Calculated properties

[r²SCAN] Ca3TeO6 (R-3): shear modulus = 51.2 GPa, modulus of elasticity = 133 GPa, Poisson's ratio ν = 0.30, density ρ = 4.06 g/cm^3, bulk modulus = 111 GPa, universal anisotropy = 0.20
[r²SCAN] monoclinic Sc4YLa3O12 (No. 6): bulk modulus B_0 = 170 GPa
[MVS] trigonal WSSe (No. 164), under biaxial strain of -2.4% in the (0001) plane: calculated E_gap = 1.1 eV; vs experiment: WSSe (P3m1): optical gap 1.89 eV (film, 1 layer, 4 K, reflectance contrast and photoluminescence)
[r2SCAN+rVV10] SrGa4O7 (C2/c), (111) surface: surface ionisation energy = 5.9 eV